According to PBE0, Ga4SnSb2S in Fmm2 has a calculated band gap of 0.61 eV. According to DFT-HSE06, Ag3Zn2F8 in C2/m has a calculated band gap of 0.72 eV. According to HISS, ZrAuIn in P6_3/mmc has a calculated band gap of 0.00 eV. According to DFT-HSE06, ZrAsSe in Immm has a calculated band gap of 0.00 eV. According to DFT-HSE06, Cs3PaNp2Se6 in C2/m has a calculated band gap of 0.00 eV. At the DFT-r2SCAN level, MoNi5Cu2 in I4/mmm shows a calculated band gap of 0.00 eV. According to HISS, La2Pt2Al in Immm (on the lattice of La2Ni2Al) has a calculated band gap of 0.00 eV. At the evGW0@r2SCAN level, Ga3Al2BP6 in P3m1 (on the lattice of Ga3Al2BAs6) shows a calculated band gap of 1.38 eV. According to HSE03, InGa3BAs5 in R3m has a calculated band gap of 0.00 eV. At the DFT-HSE06 level, BaNiRh2 in R3m shows a calculated band gap of 0.00 eV. At the DFT-HSE06 level, TiRh4Zn2Ge in P4/mmm (+1% biaxial strain in the (001) plane) shows a calculated band gap of 0.00 eV. At the DFT-HSE06 level, CsTlPaBr6 in P-31c shows a calculated band gap of 3.19 eV. At the QSGW level, layered hexagonal MgMoN2 shows a calculated band gap of 1.38 eV. At the r2SCAN+U level, V4O7F5 in P1 shows a calculated band gap of 0.91 eV. At the DFT-HSE06 level, Sr3CaTa2O9 in P2_1/c shows a calculated band gap of 5.38 eV. According to DFT-HSE06, RbKAu2Te2 in P-3m1 has a calculated band gap of 0.00 eV. According to SOGGA11, Cs2TeBr4I2 in I4/mmm has a calculated band gap of 2.23 eV. Measurements on Cs2TeBr4I2 (alloy, Fm-3m) find a band gap of 1.73 eV (300 K, UV-vis absorption). At the QSGW with the vertex level, BeAl2O4 in Pnma (on the r2SCAN structure) shows a calculated band gap of 11.02 eV. Measurements on it find a band gap of 9.0 eV (approximate value). According to PBE0, CaNb2O6 in Pbcn has a calculated band gap of 6.25 eV. According to GW (G0W0@r2SCAN), Ba6SnNb4O18 in R-3m has a calculated band gap of 5.19 eV. At the DFT-r2SCAN level, Mo15Sn2Se19 in R-3c (-3% biaxial strain in the (0001) plane) shows a calculated band gap of 0.00 eV. According to rVV10+SOC, BaMnAs in P4/nmm has a calculated band gap of 0.00 eV. At the DFT-r2SCAN level, BaCa2Ga2Al2 in R-3m shows a calculated band gap of 0.00 eV. According to rev-vdW-DF2, PtTe2 in I4/mmm has a calculated band gap of 0.00 eV. When PtTe2 (layered 1T, P-3m1) is measured, the band gap is 0.5 eV (monolayer, scanning tunneling spectroscopy). According to DFT-HSE06, Na3V3O8 in C2/m has a calculated band gap of 2.95 eV. According to DFT-r2SCAN, Ba2ScO3Br in P4/nmm has a calculated band gap of 4.01 eV. At the DFT-PBEsol level, the (110) surface of WTiO4 in I41md (4.7 Å film) shows a calculated band gap of 0.00 eV. According to PBE0, AgReO4 in I4_1cd (remark: doubtful: the cell isn't fully relaxed) has a calculated band gap of 5.11 eV. According to DFT-HSE06, C13H14BrNO3S in P-1 has a calculated band gap of 4.97 eV. According to DFT-HSE06, NpO2I in P2_1/m has a calculated band gap of 1.27 eV. At the HSE06+D3 level, TeAsCl in P3m1 shows a calculated band gap of 1.78 eV. At the TASK level, AgCrP2S6 in P2/c (remark: not the ground state) shows a calculated band gap of 1.16 eV. Measurements on it find an optical gap of 1.32 eV (300 K, absorption onset from transmission and reflection).